## SmScSi [I4/mmm, tetragonal], +1.2% biaxial strain parallel to (100)
DFT (PBEsol) results
lattice parameter c: 15.86 Å
crystal density: 5.187 g/cm^3
mean nearest-neighbour distance: 2.943 Å
shortest center-to-vertex distance in the Sm coordination polyhedron: 3.136 Å
maximum first-shell Sm–neighbour separation r_max: 3.789 Å
lattice strain Δd/d_0 of the (100) planes: -0.918 %
experiment: unstrained SmScSi (I4/mmm): a = 4.255, c = 15.56 Å (diffraction)

## Li9MgIrPd7In6 [P2, monoclinic]
HSE06 hybrid DFT results
calculated bandgap energy: 0.00 eV

## Zr3Ag5 [P4/mmm, tetragonal]
r2SCAN meta-GGA results
g(E_F): 0.49 per eV per atom

## AuF2 [Immm]
r2SCAN+rVV10 shifted to the HSE06 gap results
refractive index for 589 nm light polarised parallel to the a-axis: 3.25
b-axis refractive index at 589 nm: 1.68
c-axis refractive index at 589 nm: 1.82

## MnPaGe2O8 [I-4m2, tetragonal]
r2SCAN+U results
average Bader charge of Mn: 1.92 e
average Bader charge of Pa: 3.12 e
average Bader charge of Ge: 2.46 e
average Bader charge of O: -1.25 e

## BaNiCl6 [R-3m, rhombohedral], at a pressure of 2 GPa
PBEsol+DMFT results
largest lasting magnetic moment of any d shell in the paramagnetic regime: 0.028 Bohr magnetons
maximum equal-time d-shell moment: 1.163 Bohr magnetons

## Ba2AuScO6 [R-3m, rhombohedral]
r2SCAN meta-GGA results
E_hull: 21 meV atom⁻¹
cohesive energy: 5.15 eV atom⁻¹
crystal density: 7.04 g/cm^3
ΔE_f with SOC: -2.315 eV atom⁻¹

## MoH2Br8 [C2/m, monoclinic]
r2SCAN+rVV10 shifted to the HSE06 gap results
calculated absorption onset relative to the band gap: 0.12 eV
direct absorption onset at α = 10 μm⁻¹: 1.37 eV
direct optical absorption coefficient α at λ = 589 nm: 44 per μm
ideal PCE at 0.5 μm absorber thickness (direct transitions only): 27.9 %